With MACE-MPA-0 (machine-learned potential), we obtain for Yb2Sc2O (P4/mmm, no. 123) (P = 8 GPa) a cell volume per atom of 20.1 Å³/atom.
With DFT (PBEsol), we obtain for Mg2HgZnSe4 (I-42m, no. 121) a cell volume per atom of 25.7 Å³/atom.
Calculations on ZrSc2Fe3Pt6 (C2/m, no. 12) with DFT (PBEsol) yield a cell volume per atom of 14.9 Å³/atom.
With r2SCAN+rVV10, we obtain for Rb2CoMnSe4 (Fddd, no. 70) a cell volume per atom of 28.5 Å³/atom.
Calculations on BeAs2O6 (C2/c, no. 15) with r2SCAN+rVV10 yield a cell volume per atom of 12.9 Å³/atom.
Calculations on YPdSi2 (Cmcm) with DFT (r2SCAN) yield a cell volume per atom of 17.9 Å³/atom.
With DFT (r2SCAN), we obtain for B2S3 (Cc) a cell volume per atom of 14.2 Å³/atom. Experiment gives B2S3 (P21/c) a volume of 20.04 Å³/atom (diffraction).
Calculations on MgNiIrSn (I-4m2, no. 119) with DFT (r2SCAN) yield a cell volume per atom of 15.2 Å³/atom.
Calculations on Rb3AsS4 (rubidium tetrathioarsenate) (I-43m, no. 217) with DFT (LDA) yield a cell volume per atom of 28.7 Å³/atom.
Calculations on Sb16S3F42 (P1, no. 1) with r2SCAN+rVV10 yield a cell volume per atom of 16.6 Å³/atom.
With DFT (PBEsol), we obtain for Fe3Ir2PdNi6 (Pmm2, no. 25) (biaxially strained by -1.2% in the (001) plane) a cell volume per atom of 11.6 Å³/atom.
With DFT (r2SCAN), we obtain for type-I clathrate silicon (Pm-3n, no. 223) a cell volume per atom of 23.0 Å³/atom. In the lab, Si (Fd-3m) shows a volume of 20.02 Å³/atom (298 K, diffraction).
Calculations on SmCoGe (Pnma, no. 62) with DFT (r2SCAN) yield a cell volume per atom of 18.5 Å³/atom.
With DFT (r2SCAN), we obtain for polar orthorhombic zirconia a cell volume per atom of 11.4 Å³/atom. When ZrO2 (Pca21) is measured, the volume is 11.28 Å³/atom (diffraction).
With rVV10, we obtain for CoI3 (R-3, no. 148) (P = 3 GPa) a cell volume per atom of 28.5 Å³/atom.
With MACE-MPA-0 (machine-learned potential), we obtain for In3GaP2Sb2 (Pm, no. 6) a cell volume per atom of 29.9 Å³/atom.
Calculations on Na3ZrTaSi3O12 (Cc) with DFT (r2SCAN) yield a cell volume per atom of 13.1 Å³/atom.
Calculations on PbTa7O9 (P4/mmm) with OFR2 yield a cell volume per atom of 12.6 Å³/atom.
Calculations on Nb6FeAl (Pm-3, no. 200) with DFT (r2SCAN) yield a cell volume per atom of 17.0 Å³/atom.
With DFT (r2SCAN), we obtain for CaMgB12 (P4/mmm, no. 123) a cell volume per atom of 10.0 Å³/atom.
With DFT (r2SCAN), we obtain for NaCuO2 (C2/m) a cell volume per atom of 11.4 Å³/atom. Experiment gives it a volume of 11.45 Å³/atom (diffraction).
Calculations on Cs2Sb2STe3 (P1, no. 1) with DFT (r2SCAN) yield a cell volume per atom of 45.2 Å³/atom.
Calculations on PbTa3(PO4)6 (R3, no. 146) with DFT (r2SCAN) yield a cell volume per atom of 14.5 Å³/atom.
Calculations on Hf2ZnSi4 (Cmcm, no. 63) with DFT (r2SCAN) yield a cell volume per atom of 15.9 Å³/atom.